Calculated properties

When AsTeTi (Immm) is measured, the volume is 20.00 Å³/atom (153 K, diffraction). r2SCAN+rVV10 gives AsTeTi [Immm] a mean atomic volume of 20.1 Å^3/atom.

DFT (r2SCAN) gives FKO2Te [Cm] a volumetric mass density of 3.78 g/cm^3, an energy above the lowest-energy combination of other phases of 119 meV atom⁻¹ and a cohesive energy per atom of 3.65 eV atom⁻¹.

DFT (r2SCAN) gives PdTl [P6/mmm] a volumetric mass density of 11.93 g/cm^3, an energy above the lowest-energy combination of other phases of -14 meV atom⁻¹, a cohesive energy per atom of 3.34 eV atom⁻¹ and a DOS(E_F) of 0.49 per eV per atom.

the Bethe-Salpeter equation (on r2SCAN's bands) gives Cs3FH2 [P4/mmm] a lowest singlet exciton binding energy from the Bethe–Salpeter equation of 0.506 eV, a splitting between the lowest singlet and the lowest bright exciton of 0.000 meV and a singlet–triplet energy gap ΔE_ST of 412.0 meV.

PBEsol+DMFT at 600 K with a fixed double counting, paramagnetic predicts that Fe2CoRhIr2 [P-3m1] (double counting: fixed, kelvin: 600) has a DMFT gap in the paramagnetic phase of 0.0 eV, a DMFT long-time local moment along one axis in the paramagnetic state, maximum over sites of 2.6 μB and a largest instantaneous local magnetic moment along one axis from DMFT of 2.86 μB.

DFT (r2SCAN) gives NiAs-type zirconium monotelluride a magnetic moment of 0.00 μB per atom.

hybrid DFT (HSE06) predicts that lithium hexafluoroaluminate [C2/m] has a computed E_g^dir of 10.63 eV.

DFT (r2SCAN) gives RhRu3Si4Sr2 [P-4m2] a mean atomic volume of 18.2 Å^3/atom.